Experimental results

compound	conventional cell volume (experimental) [Å³]
K4V5CuClO15 (P4, 26 atoms per cell, diffraction)	426.3
Rb2LiVO4 (Cmc21, Z = 4, diffraction)	545.7
Mn2SnO4 (alloy, Fd-3m, 56 atoms per cell)	700.2
PtMnSb (F-43m, 12 atoms per cell)	238.4
TiAlCu2 (Fm-3m, 16 atoms per cell)	218.6
AlAsO4 (trigonal, P3121, 18 atoms per cell)	246.1
AsSe (P21/c, Z = 16, diffraction)	851.6
H5C3NO (Pca21, Z = 8, 298 K, diffraction)	709.2
Mn(OH)2 (pyrochroite, P-3m1, 5 atoms per cell)	45.11
HoBi (rock salt, Fm-3m, 8 atoms per cell)	241.7
RbOs2O6 (beta-pyrochlore, Fd-3m, 72 atoms per cell, 300 K, structural refinement)	1035
Ce4Mo2O11 (P42/n, Z = 4, 294 K, diffraction)	936.1
Rb3CuO2 (P21/c, Z = 4, diffraction)	570.9
RbI (NaCl structure, Fm-3m, 8 atoms per cell, x-ray diffraction)	393
SmNi9In2 (YNi9In2 type, P4/mbm, Z = 2)	327.6
WC (β, B1 (rock-salt), Fm-3m, Z = 4, single-phase cubic)	76.87
SnS2 (CdI2 type, P-3m1, Z = 1)	67.96
CeMn4Al8 (CeMn4Al8 type (ordered ThMn12), I4/mmm, 26 atoms per cell)	415.8
C4H5N2 (P21/c, 44 atoms per cell, 293 K, diffraction)	384.8
AlAs (zincblende, F-43m, 8 atoms per cell)	181.6
MnGa2Co (Fm-3m, 16 atoms per cell, 300 K, neutron powder diffraction)	198.1
ThFe3 (R-3m, hexagonal axes, 36 atoms per cell, diffraction)	585.8
Sr5Ta4O15 (P-3m1, Z = 1, powder XRD)	316.8
InAs (F-43m, Z = 4, unstrained)	222.5
Na (Im-3m, 2 atoms per cell)	76.77
SrAl4O7 (C2/c, Z = 4, diffraction)	625.2
RbPb (I41/acd, Z = 32, 295 K, diffraction)	2748
SrSbF5 (Pbcm, 28 atoms per cell, diffraction)	435.4
CuH3C2N4 (P21/c, Z = 4, 293 K, diffraction)	388.3
CdC2O4 (P21/c, Z = 2, 293 K, diffraction)	163.2
Tb (hexagonal, P63/mmc, 2 atoms per cell)	64.09
K2Si4O9 (P63/m, 30 atoms per cell, diffraction)	360.1